Computed values

crystal & space group & system & functional & remark & result & measured \\
\hline
Er3AlC & Pm-3m & - & DFT-r2SCAN & - & formation energy from the elements -0.6 eV atom⁻¹ & - \\
Ca3Ga3TaSi2O14 & P321 & - & a fit to the RPA's screening (on r2SCAN's bands) & - & screening parameter μ 1.41 Å⁻¹ & - \\
Ag10Si4O13 & P-1 & interstitial hydrogen atom, atomic chemical potentials pinned by the products of host decomposition & r2SCAN with HSE06 band edges & - & defect formation energy E^f for a mid-gap Fermi level 0.69 eV & - \\
CsSbP2S7 & C2 & - & DFT-HSE06 & - & calculated band-gap energy 2.8 eV & - \\
glassy Si0.69Y0.31O1.342N0.335 & - & - & r2SCAN+rVV10 & a learned potential made the glass & mass density 3.49 g/cc & - \\
BaNb(BO3)2 & R-3 & - & DFT-r2SCAN & - & atomic volume 13 Å³/atom & - \\
LaBiCl6 & C2/m & - & r2SCAN+rVV10 & - & electron mass 2° off the [10−1] direction 1.1 m₀; electron mass 2° off the [101] direction 3.7 m₀; b-axis electron effective mass 13 m₀ & - \\
La2PtAu3Sn4 & P-4m2 & - & DFT-r2SCAN & - & reflectivity (450 nm) 50 %; reflectivity (550 nm) 54 %; reflectivity (633 nm) 55 %; reflectivity (650 nm) 56 % & - \\
Mn3O(SeO3)3 & C2/m & - & r2SCAN+U & - & Pugh ratio (K/G) 1.87; longitudinal elastic wave velocity (v_l) 4.31 km s⁻¹; transverse wave speed c_T 2.40 km s⁻¹; average speed of sound 2.68 km s⁻¹; T_Debye 331 K; minimum lattice thermal conductivity 0.88 W/(m·K) & - \\
U2SiO8·2H2O & Fddd & - & DFT-HSE06 & - & high-frequency dielectric constant 2.83; refraction index 1.68; birefringence magnitude 0.063; below-gap reflectance 0.065; electronic contribution to the polarizability 19.6 Å³ per formula unit & - \\
EuIn2As2 & P63/mmc & - & r2SCAN0 & - & calculated band-gap energy 0.9 eV & EuIn2As2 (P63/mmc): band gap 0.1 eV (doped, infrared interband onset) \\
Ag2AlGaS4 & I-4 & - & DFT-PBEsol & - & frequency of the lowest Γ-point optical mode (negative values denote imaginary frequencies) 35.13 1/cm; direction-averaged optical dielectric constant 6.782; directionally averaged long-wavelength refractive index 2.604; birefringence Δn (n_e − n_o) -0.055 & - \\
Fe3Ga4 & C2/m & - & DFT-r2SCAN & - & bulk elastic modulus 125 GPa & - \\
inverse spinel zinc orthostannate & Imma & aluminum on the tin site, under the most favorable growth conditions for the defect & r2SCAN with HSE06 band edges & further charges may be stable & defect formation energy of the -1 charge state for E_F at the valence band edge 2.53 eV & - \\
M-type hexaferrite LaFe12O19 & - & - & r2SCAN+U & - & lanthanum electric field gradient (V_zz) -15.0 ×10²¹ V/m²; η_Q(La) 0.00; magnitude of C_Q(La) 74.8 MHz; frequency of the uppermost La NQR line 16.0 MHz & - \\
NbV2C2 & R-3m & - & DFT-r2SCAN & - & ε_1 at 633 nm 1.5; absorptive part ε_2 of the complex permittivity for 633 nm light 24 & - \\
Na5Cr(PO4)2F2 & P-3 & - & r2SCAN+U & - & avg. spin mag. moment per Cr (own + induced) 3 Bohr magnetons & - \\
beta-platinum dioxide & - & oxygen-site vacancy, atomic chemical potentials pinned by the products of host decomposition & r2SCAN with HSE06 band edges & further charges may be stable & defect formation energy of the 0 charge state for E_F at the valence band edge 1.93 eV & - \\
Zr5Ti3Tc & R3 & (2-1-13) surface & DFT-r2SCAN & - & surface formation energy 1.8 J/m² & - \\
LiAgUTe3 & Cmcm & - & r2SCAN+rVV10 & - & formation energy from the elements -0.8 eV atom⁻¹ & - \\
BaIn2Sb4 & Pnma & - & r2SCAN+rVV10 & - & splitting of the top two valence bands 0.13 eV & - \\
CsMnZr6I14 & Cmce & - & r2SCAN+rVV10 & - & electron m* (∥ a) 3.6 m₀; b-axis electron effective mass 3.9 m₀; m_e* along c 5.0 m₀ & - \\
Sc3RhAl3Sn2 & P-62m & - & DFT-PBEsol & - & formation energy from the elements -0.7 eV atom⁻¹ & - \\
rhombohedral Sb2Te3(0001)/trigonal La2O3(01-11) stack & - & - & r2SCAN+rVV10 with HSE06 band edges & - & barrier height for holes going from Sb2Te3 to La2O3 1.41 eV; barrier height for electrons going from La2O3 to Sb2Te3 -3.65 eV & - \\
LaIrO3 & Pnma & interstitial fluorine atom & DFT-r2SCAN & may include the filling of a band & F binding energy (one added atom) 1.14 eV & - \\
LaInTe2 & Amm2 & - & r2SCAN+rVV10 & - & mean on-site interatomic force constant (IFC) for La 95 N/m; mean on-site interatomic force constant (IFC) for In 65 N/m; mean on-site interatomic force constant (IFC) for Te 78 N/m & - \\
glassy La20Al20O60 & - & silicon on the oxygen site, average over sites & DFT-HSE06 & this method failed its lab check; a learned potential made the glass & (2+/2-) transition level above the valence band 4.03 eV; (2+/2-) transition level below the conduction band 1.24 eV & - \\
Ni9O10 & P-1 & - & r2SCAN+U & - & C45 1.6 GPa; C46 10.6 GPa; C56 -1.8 GPa & - \\
AuSbF6 & R-3 & - & DFT-HSE06 & - & frequency of the lowest Γ-point optical mode (negative values denote imaginary frequencies) 35.22 1/cm & - \\
Ti2HfCN2 & Imm2 & using the Ti2NbCN2 cell parameters & DFT-r2SCAN & - & electronic density of states near the Fermi level (within about 0.2 eV) 0.342 states/eV per atom; intraband plasma frequency ω_p (isotropic average) 6.346 eV; direction-averaged ρλ 8.604 10⁻¹⁶ Ω m² & - \\
ZrTiNb2N4 & P3m1 & (11-20) surface, 6.0 Å film & DFT-PBEsol & - & surface formation energy 2.8 J/m² & - \\
SiW2AlC2 & P63/mmc & - & DFT-HSE06 & doubtful: it includes the strain energy of another functional's geometry & formation energy from the elements 0.2 eV atom⁻¹ & - \\